Computed values

With r2SCANh, we obtain for lithium iron fluorosulfate [P-1] a computed least direct gap of 2.88 eV, a density of 3.36 g/cm³ and an energy above competing phases of 20 meV/atom. Measurements on LiFe(SO4)F (triclinic, P-1) find a density of 3.23 g/cm³.
With hybrid DFT (HSE06), we obtain for Pb(O2)Br2 [C2/m] a computed least direct gap of 3.93 eV and a computed band gap with spin-orbit coupling of 3.23 eV.
With GW (G0W0@r2SCAN), we obtain for manganese silicon nitride [Pna2_1] a computed least direct gap of 4.07 eV, a computed band gap with spin-orbit coupling of 3.81 eV, a quasiparticle weight at valence top of 0.73 and a quasiparticle weight at conduction bottom of 0.73. As measured, it has a band gap of 3.5 eV (powder, diffuse reflectance).
Calculations on ordered AgHg0.5Cd0.5F4 [F222] with hybrid DFT (HSE06) yield a computed least direct gap of 3.07 eV and a computed band gap with spin-orbit coupling of 2.75 eV.